With PET-OMAD-S (machine-learned potential), we obtain for AlAgSiO4 (I-4) a minimum optical phonon frequency ω_min at the Γ point (imaginary modes negative) of 67.12 cm^-1, an average linear thermal expansion coefficient at 300 K of 6.199 ppm/K, a mode-averaged Grüneisen parameter at T = 300 K of 0.679, a heat capacity Cp at 300 K of 121.24 J/(mol K) and an entropy S at T = 298.15 K of 139.58 J/(mol K).
Calculations on Al2InSb3 (Pmn2_1) with GGA-PBEsol yield a minimum optical phonon frequency ω_min at the Γ point (imaginary modes negative) of 33.51 cm^-1, an average linear thermal expansion coefficient at 300 K of 3.671 ppm/K, a mode-averaged Grüneisen parameter at T = 300 K of 0.440, a heat capacity Cp at 300 K of 139.86 J/(mol K) and an entropy S at T = 298.15 K of 224.40 J/(mol K).
With r2SCAN meta-GGA, we obtain for VH (Cccm) a minimum optical phonon frequency ω_min at the Γ point (imaginary modes negative) of 176.9 cm^-1, an average linear thermal expansion coefficient at 300 K of 5.659 ppm/K, a mode-averaged Grüneisen parameter at T = 300 K of 1.249, a heat capacity Cp at 300 K of 24.88 J/(mol K) and an entropy S at T = 298.15 K of 26.44 J/(mol K).
With GGA-PBEsol, we obtain for RuV3 (Pm-3n) a minimum optical phonon frequency ω_min at the Γ point (imaginary modes negative) of 171.5 cm^-1, an average linear thermal expansion coefficient at 300 K of 6.482 ppm/K, a mode-averaged Grüneisen parameter at T = 300 K of 1.611, a heat capacity Cp at 300 K of 93.72 J/(mol K) and an entropy S at T = 298.15 K of 104.68 J/(mol K).
Calculations on MgSO4 (Pmn2_1) with PET-OMAD-S (machine-learned potential) yield a minimum optical phonon frequency ω_min at the Γ point (imaginary modes negative) of 158.6 cm^-1, an average linear thermal expansion coefficient at 300 K of 11.81 ppm/K, a mode-averaged Grüneisen parameter at T = 300 K of 1.085, a heat capacity Cp at 300 K of 98.34 J/(mol K) and an entropy S at T = 298.15 K of 92.52 J/(mol K). In experiments on MgSO4 (Cmcm), the linear thermal expansion coefficient is 12.5 10⁻⁶/K (300 K, neutron powder diffraction). In experiments on MgSO4 (orthorhombic), the standard entropy is 91.6 J/(mol K) (298 K). In experiments on MgSO4 (phase not stated), the heat capacity is 23.01 cal/(mol K) (298.15 K).
With GGA-PBEsol, we obtain for CaBa2S3 (P-3m1) a minimum optical phonon frequency ω_min at the Γ point (imaginary modes negative) of 68.82 cm^-1, an average linear thermal expansion coefficient at 300 K of 13.29 ppm/K, a linear thermal expansion coefficient perpendicular to the c axis at 300 K of 13.54 ppm/K, a linear thermal expansion coefficient parallel to the c axis at 300 K of 12.79 ppm/K, a mode-averaged Grüneisen parameter at T = 300 K of 1.442 and a heat capacity Cp at 300 K of 145.14 J/(mol K).
Calculations on PdBi2 (Fm-3m) with r2SCAN meta-GGA yield a minimum optical phonon frequency ω_min at the Γ point (imaginary modes negative) of 87.19 cm^-1, an average linear thermal expansion coefficient at 300 K of 14.33 ppm/K, a mode-averaged Grüneisen parameter at T = 300 K of 2.255, a heat capacity Cp at 300 K of 76.68 J/(mol K) and an entropy S at T = 298.15 K of 148.65 J/(mol K).
Calculations on LaAuS2 (Pnnm) with GGA-PBEsol yield a minimum optical phonon frequency ω_min at the Γ point (imaginary modes negative) of 32.76 cm^-1, a relative permittivity εr (electronic contribution, averaged over directions) of 8.132, an average linear thermal expansion coefficient at 300 K of 8.025 ppm/K, a mode-averaged Grüneisen parameter at T = 300 K of 0.771, a heat capacity Cp at 300 K of 93.76 J/(mol K) and an entropy S at T = 298.15 K of 162.36 J/(mol K).
Calculations on ordered CdS0.25Se0.75 (P-4m2) with GGA-PBEsol yield a minimum optical phonon frequency ω_min at the Γ point (imaginary modes negative) of 37.92 cm^-1, an average linear thermal expansion coefficient at 300 K of 3.927 ppm/K, a mode-averaged Grüneisen parameter at T = 300 K of 0.445, a heat capacity Cp at 300 K of 47.76 J/(mol K) and an entropy S at T = 298.15 K of 82.74 J/(mol K).
Calculations on NiAs-type MgSe with r2SCAN meta-GGA yield a minimum optical phonon frequency ω_min at the Γ point (imaginary modes negative) of 126.0 cm^-1, an average linear thermal expansion coefficient at 300 K of 16.11 ppm/K, a linear thermal expansion coefficient perpendicular to the c axis at 300 K of 14.79 ppm/K, a linear thermal expansion coefficient parallel to the c axis at 300 K of 18.75 ppm/K, a mode-averaged Grüneisen parameter at T = 300 K of 1.704 and a heat capacity Cp at 300 K of 47.90 J/(mol K). Experimentally, MgSe (rock salt, Fm-3m) has a heat capacity of 47.98 J/(mol K) (298 K).
Calculations on CuPdRhHf (Pmmm) with GGA-PBEsol yield a minimum optical phonon frequency ω_min at the Γ point (imaginary modes negative) of 124.3 cm^-1, an average linear thermal expansion coefficient at 300 K of 9.207 ppm/K, a mode-averaged Grüneisen parameter at T = 300 K of 2.052, a heat capacity Cp at 300 K of 97.16 J/(mol K) and an entropy S at T = 298.15 K of 137.04 J/(mol K).
Calculations on A15 Ta3Au (Pm-3n) with GGA-PBEsol yield a minimum optical phonon frequency ω_min at the Γ point (imaginary modes negative) of 77.41 cm^-1, an average linear thermal expansion coefficient at 300 K of 7.361 ppm/K, a mode-averaged Grüneisen parameter at T = 300 K of 2.030, a heat capacity Cp at 300 K of 101.72 J/(mol K) and an entropy S at T = 298.15 K of 169.76 J/(mol K).